Computed values

Q: What does r2SCAN+rVV10 give for the (001) surface of GeNb2Te4 in C2/m (another cut)?
A: The specific surface energy is 0.31 J m-2.

Task: estimate the r²SCAN result for CaPdIrO6 in P-31c.
Answer: electric field gradient Vzz at Ca -1.15 ×10²¹ V/m², electric field gradient asymmetry η at the calcium nucleus 0.00, size of the Ca NMR quadrupolar coupling CQ 1.13 MHz, max. NQR freq. (Ca) 0.243 MHz, electric field gradient Vzz at O -8.55 ×10²¹ V/m² and electric field gradient asymmetry η at the oxygen nucleus 0.76

Q: What does r²SCAN give for Sr2Cd3ZnGa4 in P-4m2?
A: The lowest q = 0 optical phonon frequency ν_opt (minus sign if imaginary) is 25.55 cm^-1.

Q: What does HSE06 give for β-Zn2P2O7 in C2/m?
A: The calculated VBM–CBM gap is 5.89 eV.

Q: What does r²SCAN give for GdYH2O2 in Pmc21?
A: The average volume per atom is 12.8 Å³/atom.

Q: What does r²SCAN give for the (100) surface of Ca2Sn3O8 in C2/m (ending in Ca over 4 O, from the bulk band edges)?
A: The E_vac − E_VBM is 4.53 eV.

Q: What does HSE06 give for TaNbMoNi in F-43m?
A: The calculated VBM–CBM gap is 0.00 eV.

Q: What does r²SCAN give for Cu3Ag5 in P4mm?
A: The formation enthalpy is 0.07 eV/atom.

Q: What does r²SCAN give for Ca2YZn3 in P4/mmm?
A: The ρ × λ (worst axis) is 16.0 ×10⁻¹⁶ Ω m².

Task: estimate the HSE06 result for Al3NPAs in Imm2 (-2% biaxial strain in the (001) plane).
Answer: calculated minimum direct energy gap 0.901 eV

Q: What does r2SCAN+U+rVV10 give for RbCoInCl6 in C2?
A: The effective density of states at the valence band edge at 300 K is 4.6e+20 cm^-3, the separation of the two highest valence bands in the VBM spin channel is 0.00 eV and the E_VBM − E_VBM(opposite spin) is 0.06 eV.

Q: What does PBEsol give for HfWC in P31m?
A: The lowest q = 0 optical phonon frequency ν_opt (minus sign if imaginary) is 103.5 cm^-1, the e-ph resistivity at 300 K (I ∥ ab) is 63.78 μΩ-cm, the phonon-limited electrical resistivity ρc at 300 K is 79.08 μΩ-cm, the dimensionless electron–phonon coupling λel-ph is 0.358 and the electron MFP at 300 K is 4.211 nm.

Q: What does r²SCAN give for HgMg3Se3Te in P3m1 (+2.4% biaxial strain in the (11-20) plane, other dimensions held)?
A: The lowest q = 0 optical phonon frequency ν_opt (minus sign if imaginary) is 26.32 cm^-1.

Q: What does PET-OMat-S (machine-learned potential) give for WFeIr2 in I4/mmm?
A: The lowest q = 0 optical phonon frequency ν_opt (minus sign if imaginary) is 123.1 cm^-1.

Q: What does Boltzmann equation in r2SCAN give for HfSnO4 in Pmmm?
A: The wave-like tunneling fraction of the lattice thermal conductivity at 300 K from the Boltzmann transport equation with r2SCAN is 1.33 %, the r2SCAN Boltzmann-transport lattice thermal conductivity anisotropy (highest/lowest direction) at 300 K is 1.81, the lattice thermal conductivity along the least conductive direction at 300 K (r2SCAN) is 20.5 W/(m·K), the mean ratio of phonon line width to phonon frequency at 300 K (DFT-BTE, r2SCAN) is 1.07 % and the average lattice thermal conductivity at 300 K from the Boltzmann transport equation with r2SCAN is 26.88 W/(m·K).

Q: What does r2SCAN+U give for NiGeRuO5 in P-1?
A: The formation enthalpy is -1.45 eV/atom.

Task: estimate the GW (G0W0@r2SCAN) result for 4H-ZnS in P63mc (+1% biaxial strain in the (11-20) plane).
Answer: strong-absorption onset (α = 10 μm⁻¹) 4.727 eV, reflectivity at 589 nm 16.11 %, index of refraction at 589 nm 2.341, optical extinction coefficient at a wavelength of 589 nm 0.000, index of refraction at 193 nm 3.073 and optical extinction coefficient at a wavelength of 193 nm 1.251
Experimentally, unstrained ZnS (phase not stated) has a refractive index of 2.26 (below the gap).

Q: What does r²SCAN give for LaY3O6 in Ia-3 (at 300 K)?
A: The upper cut-off frequency enclosing 50% of the integrated spectral thermal conductivity κ(ω) is 51 cm^-1 and the upper cut-off frequency enclosing 90% of the integrated spectral thermal conductivity κ(ω) is 133 cm^-1.

Q: What does r2SCAN+rVV10 with HSE06 band edges give for antimony at the germanium position in GeS2 in P42/nmc (in the growth that favours it most)?
A: The defect formation energy of the +1 charge state for EF at the valence band edge is 0.24 eV, the defect formation energy of the 0 charge state for EF at the valence band edge is 1.36 eV and the defect formation energy of the -1 charge state for EF at the valence band edge is 2.72 eV.

Task: estimate the r²SCAN result for Hf5ZrC6 in C2/m.
Answer: mass density 11.61 g cm⁻³, E_hull (compound itself excluded from the hull) 2 meV/atom, crystal binding energy relative to isolated atoms 8.00 eV/atom and N(EF) 0.12 per eV per atom

Task: estimate the BLYP result for monoclinic NbTe2 in C2/m.
Answer: density of states N(E) averaged over approximately EF ± 0.2 eV 0.452 states/eV per atom

Task: estimate the HSE06 result for Cs2NaTlBr6 in Fm-3m.
Answer: calculated lowest direct bandgap 1.93 eV, calculated Eg (with SOC) 1.82 eV and calculated direct band gap with SOC 1.82 eV

Q: What does r2SCAN+rVV10 give for KLiThBr6 in P-31c?
A: The electric field gradient Vzz at K is -0.134 ×10²¹ V/m², the electric field gradient asymmetry η at the potassium nucleus is 0.00, the size of the K NMR quadrupolar coupling CQ is 0.196 MHz, the max. NQR freq. (K) is 0.098 MHz, the electric field gradient Vzz at Li is -0.011 ×10²¹ V/m² and the electric field gradient asymmetry η at the lithium nucleus is 0.00.

Task: estimate the r²SCAN result for BaCa2YAu4 in R-3m.
Answer: unscreened plasma energy of the conduction electrons 4.02 eV, minimum unscreened plasma energy over polarizations 2.72 eV, lowest plasmon energy 10.58 eV, LSPR quality factor −ε′/ε″ (λ = 633 nm) 0.49, solar-weighted absorptance of an optically thick sample 38 % and T_vis of a 10 nm film 48 %

Task: estimate the r2SCAN+rVV10 result for C4H4N8 in P21/c.
Answer: average volume per atom 9.8 Å³/atom
In the lab, it shows a volume of 10.52 Å³/atom (293 K, diffraction).

Task: estimate the r2SCAN+rVV10 shifted to the HSE06 gap result for NpSe4Br6 in P-1.
Answer: refractive index at 589 nm at 23° to the c axis 2.49, refractive index at 589 nm in a direction 30° from the a axis 2.92 and RI at 589 nm (vibration direction 46° from b) 3.31

Task: estimate the r²SCAN result for BaCaZn2Ga2 in P-3m1.
Answer: electric field gradient Vzz at Ba -6.17 ×10²¹ V/m², electric field gradient asymmetry η at the barium nucleus 0.00, size of the Ba NMR quadrupolar coupling CQ 35.2 MHz, max. NQR freq. (Ba) 17.6 MHz, electric field gradient Vzz at Ca 1.26 ×10²¹ V/m² and electric field gradient asymmetry η at the calcium nucleus 0.00

Task: estimate the r²SCAN result for HfSn3F12 in P-1.
Answer: mass density 4.84 g cm⁻³, E_hull (compound itself excluded from the hull) 35 meV/atom and crystal binding energy relative to isolated atoms 4.68 eV/atom

Task: estimate the HSE06 result for Ba6N3HCl2 in P-3m1.
Answer: calculated VBM–CBM gap 1.92 eV

Task: estimate the r²SCAN result for Co2AlB2 in Cmmm.
Answer: Fermi-level DOS projected onto Co 3d orbitals (per eV per Co atom) 0.66, Fermi-level DOS projected onto Al 3p orbitals (per eV per Al atom) 0.10 and Fermi-level DOS projected onto B 2p orbitals (per eV per B atom) 0.15

Task: estimate the r²SCAN result for the (1 1 1) cubic perovskite YRh3B surface (outermost layer B, subsurface YRh3 and, on the other side, outermost layer YRh3, subsurface B).
Answer: average surface energy 2.21 J m-2 and tensile surface stress averaged over both faces and all in-plane directions 1.8 N/m

Task: estimate the r²SCAN result for Ba4TiN4 in P-1.
Answer: average volume per atom 21.2 Å³/atom